Simulation summary

Calculations on orthorhombic SiP2 in Pnma with r2SCAN+rVV10 yield a theoretical E_g of 1.51 eV. Measurements on SiP2 (Pnma) find an optical gap of 2.06 eV (5.5 K, A-exciton photoluminescence).

Calculations on CsGaH2 in Pnma with HSE06 yield a theoretical E_g of 1.95 eV.

Calculations on FeRuAlP in Pmm2 (1 + 1 superlattice) with HSE06 (remark: doubtful: the cell isn't fully relaxed) yield a theoretical E_g of 0.00 eV.

Calculations on Cu3Ga3Te4Se2 in C2 with DD-r2SCANH with spin-orbit coupling yield a theoretical E_g of 1.05 eV.

With HSE06, we obtain for Ca2Bi2O7 in Imma a theoretical E_g of 1.90 eV.

With DD-r2SCANH, we obtain for rhombohedral S a theoretical E_g of 4.12 eV. In experiments on S (Fddd), the band gap is 2.5 eV.

Calculations on epsilon-Bi2O3 in Pccn (-2.4% biaxial strain in the (001) plane) with SCAN yield a theoretical E_g of 2.31 eV. As measured, Bi2O3 (phase not stated) has a band gap of 2.8 eV (n-type).

With HSE06, we obtain for Ba4Mg2CuAuSn4 in Imm2 a theoretical E_g of 0.00 eV.

Calculations on In3Ga2AlP6 in C222 with r2SCANh yield a theoretical E_g of 2.12 eV.

Calculations on Sr2SiB2O7 in P-421m with r2SCAN yield a theoretical E_g of 5.83 eV.

With r2SCAN, we obtain for La4AuIn3 in P4/mmm a theoretical E_g of 0.00 eV.

Calculations on SnGe5S2Te4 in Cm (+1% uniaxial strain along [100]) with r2SCAN yield a theoretical E_g of 0.48 eV.

Calculations on alpha-NaAlH4 with HSE06 yield a theoretical E_g of 5.82 eV.

With HSE06, we obtain for Ag7AuF12 in Immm a theoretical E_g of 0.00 eV.

With HSE06, we obtain for Mo2ZnC in R-3m a theoretical E_g of 0.00 eV.

With DD-r2SCANH, we obtain for CdZn3S4 in R3m (at 3 GPa) a theoretical E_g of 3.36 eV. Experimentally, Cd0.25Zn0.75S (alloy, P63mc) has a band gap of 3.2 eV (film, optical absorption).